With r2SCAN, we obtain for La4SiSe2S (P2/m) a dimensionless electron–phonon coupling (EPC) strength λ of 0.27, a percentage of the electron-phonon coupling constant λ from the three lowest branches of 10 %, a SC transition temperature (Tc) of 0.00 K, a T_c (anisotropic) of 0.00 K, a phonon-enhanced Sommerfeld coefficient of 9.9 mJ/(K² mol of formula units) and a N_↑(E_F) + N_↓(E_F) of 0.41 per eV per atom.

With r2SCAN, we obtain for Hf2WIn (P4/mmm) a calculated VBM–CBM gap of 0.0 eV.

Calculations on MgZrRu4 (F-43m) (+3% (001) biaxial strain, out-of-plane dimension fixed) with PET-OMAD-S (machine-learned potential) yield a lowest ω_opt(Γ) (< 0 if imaginary) of -29.99 1/cm.

With SOGGA, we obtain for LaCoO3 (Imma) a D(E) averaged from about 0.2 eV below to about 0.2 eV above E_F of 0.743 states/eV per atom, a spin polarization near E_F of -65.38 % and a largest single-site spin moment (m_max) of 1.023 μB.

Calculations on TaMnP (Pnma) with r2SCAN yield a frequency of the highest phonon mode of 425 1/cm, a phonon band centre of 240 1/cm, a T_D derived from the average phonon frequency of 460 K, a largest phonon DOS gap of 75 1/cm, a ZPE of 44.6 meV/atom and a specific heat c_v at 298 K of 0.247 J/(g K).

Calculations on Co2GeO3 (P-1) (evaluated at temperature T = 300 K) with r²SCAN+U yield a phonon frequency at 50% of cumulative κ_lat (grain size 100 nm) of 64 1/cm and a phonon frequency at 90% of cumulative κ_lat (grain size 100 nm) of 193 1/cm.

Calculations on AgRuO(PO4) (C2/c) with r²SCAN+rVV10 yield a calculated VBM–CBM gap of 0.5 eV.

With r²SCAN+rVV10, we obtain for La10Os2Br15 (P-1) a convex hull distance ΔE_hull of 10 meV/atom, a cohesive energy (E_coh) of 4.83 eV/atom, a ρ of 5.14 g/cm3 and a formation energy with SOC of -1.799 eV/atom.

With an estimate of Ce³⁺'s light (r²SCAN+U ΔSCF and a learned potential's force constants), we obtain for CsGdMgS3 (Cmcm) an estimated ΔE_Stokes(Ce³⁺) of 0.15 eV and an estimated PL linewidth of each Ce(III) doublet component at T = 300 K of 154 meV.

With r²SCAN+rVV10, we obtain for Au4SnBi2Sb (I4/mmm) a bandwidth of hyperbolic dispersion of 0.00 eV and an average interband ε₂ between 800 and 2500 nm of 45.

With r2SCAN, we obtain for BaMg2Ge (P4/nmm) a V_zz(Ba) of 9.18 ×10²¹ V/m², an EFG asymmetry parameter η at the Ba site of 0.00, a magnitude of the Ba quadrupole coupling constant of 52.4 MHz, a frequency of the uppermost Ba NQR line of 26.2 MHz, a V_zz(Ge) of 7.28 ×10²¹ V/m² and an EFG asymmetry parameter η at the Ge site of 0.00.

With r2SCAN, we obtain for Sr3Al2P4(001) (C2/c) a surface energy γ of 0.7 J/m².

Calculations on K4HI2Cl (P2/m) with r²SCAN+rVV10 yield a heat of formation of -1.5 eV/atom.

With TPSS, we obtain for rock-salt PbSe (Fm-3m) (at 2 GPa) a volume of 28 Å3/atom. Experiment gives PbSe (Fm-3m) at ambient pressure a volume of 28.67 Å³/atom (298 K, diffraction).

With DD-RSH-CAM, we obtain for NdLuSc2O6 (P21/m) (remark: 4f levels left out) a calculated E_g^dir − E_g (DD-RSH-CAM) of 0.06 eV.

With r2SCAN, we obtain for Cs4K2Rb2Se3S (Fmm2) an electron effective mass m* of 0.35 m₀.

With r²SCAN+rVV10 with HSE06 band edges, we obtain for an orthorhombic Bi2S3(100)/tetragonal HgCdTe2(100) [zincblende (110)] stack a valence band lineup (Bi2S3 measured from HgCdTe2) of -1.08 eV.

Calculations on Hf2Ni2GaBi (I-42d) with HSE06 with spin–orbit coupling yield an intrinsic a-axis conductivity per unit relaxation time (σ_a/τ) at T = 300 K of 0.00082 ×10¹⁸ per Ω m s, an intrinsic a-axis conductivity per unit relaxation time (σ_a/τ) at T = 600 K of 0.15 ×10¹⁸ per Ω m s, an intrinsic a-axis conductivity per unit relaxation time (σ_a/τ) at T = 900 K of 1.1 ×10¹⁸ per Ω m s, an intrinsic σ/τ along c at 300 K of 0.00037 ×10¹⁸ per Ω m s, an intrinsic σ/τ along c at 600 K of 0.099 ×10¹⁸ per Ω m s and an intrinsic σ/τ along c at 900 K of 0.86 ×10¹⁸ per Ω m s.

With r²SCAN+rVV10, we obtain for Pb2Bi2Se5 (P-3m1) (orbitals: Bi Pb Se) a calculated energy gap of a single layer in vacuum of 1.01 eV.

With r2SCAN, we obtain for SrY3In4 (P4/mmm) a reflectivity (450 nm) of 64 %, a reflectivity (550 nm) of 63 %, a reflectivity (633 nm) of 59 % and a reflectivity (650 nm) of 58 %.

With r²SCAN+rVV10, we obtain for Ba4Ge2Te5Se3 (P1) an electron effective mass m* of 0.62 m₀.

With r²SCAN+U, we obtain for LiHgVO4 (Cmcm) a volume of 13 Å3/atom.

Calculations on Ti4VGe3(101) (I4/mcm) (11.1 Å thick layer) with PBEsol yield a surface energy γ of 2.1 J/m².

With r2SCAN, we obtain for Pb4MgS4Se (R-3m) a lowest ω_opt(Γ) (< 0 if imaginary) of 31.87 1/cm.